C6H4ClNO (P2_1), biaxially strained by +2% in the (100) plane, cell otherwise fixed by mTASK (remark: doubtful) → directional harmonic mean hole mass ⟨1/mh*⟩⁻¹ 4.575 m₀
CdNbNi2 (P4/mmm) by GGA-PBEsol (remark: without LO-TO splitting) → top zone-centre optical mode 250 1/cm
Im-3m Ta(100) on Fm-3m ScS(100) by r²SCAN+rVV10 → work of separation W_sep 2.04 J m-2, minimum atom–atom distance between film and substrate 2.49 Å, work function difference (Ta minus ScS) 1.12 eV
Nb0.26Pb0.16Te0.58O1.97 glass by r²SCAN+rVV10 (remark: a learned potential made the glass) → mass density 5.71 g/cm3
Hf3V8Mo (P3m1) by r²SCAN → hafnium 5d density of states at the Fermi energy per eV per hafnium atom 1.24, vanadium 3d density of states at the Fermi energy per eV per vanadium atom 1.35, molybdenum 4d density of states at the Fermi energy per eV per molybdenum atom 0.77
MgZnMo2O8 (P2) by GGA-PBEsol (remark: doubtful) → directional harmonic mean hole mass ⟨1/mh*⟩⁻¹ 2.282 m₀
WZ AlAs, +1% uniaxial deformation along [0001] by rSCAN → atomic volume 23 Å^3/atom [experiment: unstrained AlAs (F-43m): volume = 22.67 Å³/atom (diffraction)]
AgBSe2 (C2/c) by HSE06 + spin-orbit coupling → intrinsic thermopower along the most conductive direction at 900 K 231 uV/K, Seebeck coefficient α without doping (second most conductive axis, T = 900 K) 130 uV/K, Seebeck coefficient α without doping (third most conductive axis, T = 900 K) -288 uV/K
Cu6TaNbTe8 (P-4m2), absolute temperature 600 K by r²SCAN+rVV10 → 50% quantile of the κL-weighted phonon frequency distribution for a 100 nm grain size 38 1/cm, 90% quantile of the κL-weighted phonon frequency distribution for a 100 nm grain size 68 1/cm
hafnon (HfSiO4), Y(Hf)–F(O) pair by HSE (remark: the host may rearrange around F_O–Y_Hf(-2)) → net magnetic moment of the defect with charge -2 0 μB
K3Cu3Nb2Se8 (C2/c) by r²SCAN+rVV10 → average electron effective mass 4.20 m₀
C10H4I2 (P2_1/c) by r²SCAN+rVV10 → electron effective mass for density of states calculations 3.8 m₀, effective conduction band density of states (300 K) 1.9e+20 cm⁻³, energy difference between the first and second conduction bands 0.00 eV, effective hole mass 5.8 m₀, effective hole mass for density of states calculations 9.0 m₀, effective density of states in the valence band at room temperature 6.8e+20 cm⁻³